Simulation summary

Li2CP2 (I4/mmm) | DFT-HSE06 | calculated bandgap 1.45 eV
ZnCS$_{3}$ (R-3c) | HSE06@PBE | calculated bandgap 1.39 eV
LiSbO3 (R-3) | an optimally tuned hybrid with spin-orbit coupling | calculated bandgap 6.11 eV
Pb$_{6}$SeTe$_{5}$ (P-3m1), (10-10) face, film 3.9 angstroms in thickness | HSE06@PBE | calculated bandgap 0.91 eV
HfZrSi2O8 (I-4), +2% uniaxial strain along [001] | GW (G0W0 from PBE) | calculated bandgap 6.36 eV
RbSrAlF$_{6}$ (F-43m) | DFT-HSE06 | calculated bandgap 9.01 eV
BiGaO$_{3}$ (Cm) | r2SCAN+U | calculated bandgap 2.52 eV
Tl2Be5S6 (P-4m2) | DFT-HSE06 | calculated bandgap 2.64 eV
SrFeO$_{3}$ (C2/m) | r2SCAN+U | calculated bandgap 0.67 eV [observed: SrFeO3 (Pm-3m): band gap 0.0 eV (film, ellipsometry)]
SrAgP (I4$_{1}$md) | DFT-r2SCAN | calculated bandgap 0.27 eV
B1 MgO | GW (G0W0 from PBEsol) | calculated bandgap 7.24 eV [observed: band gap 7.8 eV (rock-salt, approximate)]
PbSeBr6 (R-3) | DFT-HSE06 | calculated bandgap 1.73 eV
akimotoite (MgSiO3) (R-3) | DFT-HSE06 | calculated bandgap 8.19 eV [observed: MgSiO3 (enstatite, Pbca): band gap 8.8 eV (300 K, normal-incidence specular reflectance)]
Lu$_{2}$SbSe$_{2}$I$_{5}$ (Pm) | DFT-HSE06 | calculated bandgap 1.68 eV
Mo (Im-3m), +1.6% biaxial strain in the (001) plane, other dimensions held | DFT-PBEsol | calculated bandgap 0.00 eV [observed: unstrained Mo (Im-3m): band gap 0 eV (a metal, no gap)]
antifluorite K$_{2}$Se | DFT-PBE | calculated bandgap 2.09 eV
NaNb$_{2}$O$_{4}$Br$_{3}$ (Cmm2) | DFT-HSE06 | calculated bandgap 1.59 eV
HfSnTe4 (I-4, #82) | DFT (LDA) | calculated bandgap 0.00 eV
TeCl (C2/m) | DFT-HSE06 | calculated bandgap 1.54 eV
W (P6/mmm) | AM05 | calculated bandgap 0.00 eV [observed: W (phase not stated): band gap 0 eV (a metal, no gap)]
NaSrAs (Pnma) | HSE06+D3 | calculated bandgap 2.00 eV
BiCuIn$_{2}$Te$_{2}$ (I-4m2) | DFT-HSE06 | calculated bandgap 0.00 eV
YP$_{8}$I$_{3}$ (P-1) | r2SCAN+rVV10 | calculated bandgap 0.25 eV
NaCaHF2 (R-3m) | DFT-HSE06 | calculated bandgap 5.49 eV